## NiNbO$_{4}$ (P$\bar{1}$)
r2SCAN meta-GGA results
net magnetic moment: 0.0 μB per atom

## gadolinium iodate (P2$_{1}$/c)
r2SCAN meta-GGA results
volume: 16 Å³ per atom
experiment: volume 15.49 Å³/atom (diffraction)

## Y2MgPt4Zn3 (P-4m2)
r2SCAN meta-GGA results
field gradient Vzz (Y): 3.81 ×10²¹ V/m²
field gradient's asymmetry (Y): 0.02
field gradient Vzz (Mg): -0.45 ×10²¹ V/m²
field gradient's asymmetry (Mg): 0.00
quadrupole coupling size (Mg): 2.17 MHz
highest NQR line (Mg): 0.650 MHz

## Y$_{3}$Ir$_{2}$Al$_{9}$ (Immm)
r2SCAN meta-GGA results
interband ε2 (3 eV): 16
interband ε2 (5 eV): 9.9